DFT (r2SCAN) predicts that Ca5Al3 [I4/mcm] has a plasma energy ħω_p of 2.33 eV, a root mean square (RMS) electron velocity on the Fermi surface of 3.34 ×10⁵ m/s, an electrical resistivity times electron MFP of 32.9 ×10⁻¹⁶ Ω m², a smallest principal plasma frequency of 2.06 eV, a plasma frequency along the direction where it is highest of 2.80 eV and a resistivity–mean free path product along the best axis of 25.0 ×10⁻¹⁶ Ω m².

DFT (r2SCAN) predicts that cobalt triantimonide [No. 204] has a Pugh's ductility index (B/G) of 1.40, a longitudinal acoustic velocity of 4.87 km/s, a S-wave velocity VS of 2.95 km/s, a mean sound speed of 3.26 km/s, a Debye temperature (ΘD) of 340 K and a theoretical minimum κL of 0.74 W m⁻¹ K⁻¹. When it is measured, the longitudinal speed of sound is 4.59 km/s, the transverse speed of sound is 2.83 km/s (skutterudite, 298 K, 99% dense), the mean speed of sound is 2.93 km/s (pulse echo) and the Debye temperature is 307 K (skutterudite).

DFT (r2SCAN) gives Li6Hf2ZrN6 [No. 162] an electron DOS mass mde of 2.8 m₀, a Nc at 300 K of 1.2e+20 cm⁻³, an energy of the next conduction band above the lowest one of 0.30 eV, a valence-band hole effective mass of 0.62 m₀, a density of states effective mass of holes of 1.4 m₀ and a VB effective density of states at 300 K of 4.2e+19 cm⁻³.

SevenNet-l3i5 (machine-learned potential) gives Rb2P2SO5 [No. 44] a lowest zone-center optical phonon frequency (negative if imaginary) of -64.01 cm^-1.

r2SCAN with HSE06 band edges predicts that a Cl atom occupying a N lattice site in w-aluminium nitride (Δμ at the growth limit of lowest defect ΔHf) has a formation energy for EF in the middle of the band gap of 2.75 eV.

DFT (r2SCAN) gives GaV4S8 [F-43m] a shortest Ga–S distance of 2.28 Å and a shortest V–S distance of 2.30 Å.

DFT (r2SCAN) predicts that TmNiIn [No. 189] has a wavelength of the reflectance dip of 450 nm and a minimum reflectance of the dip of 47 %.

r2SCAN with HSE06 band edges predicts that a Ni atom occupying a Cu lattice site in CuAlTeS [No. 9] (Δμ at the growth limit of lowest defect ΔHf) has a formation energy for EF in the middle of the band gap of 0.69 eV.